* Al2 Mg2 S2 Se3 [P-3m1]: G0W0@r²SCAN calculated G₀W₀ quasiparticle band gap 3.08 eV
* samarium(III) telluride [Pnma]: G0W0@r²SCAN (remark: 4f levels left out) calculated G₀W₀ quasiparticle band gap 0.69 eV; vs expt.: band gap 0.7 eV
* As2 Ge3 Te6 [R-3m]: G0W0@r²SCAN calculated G₀W₀ quasiparticle band gap 0.21 eV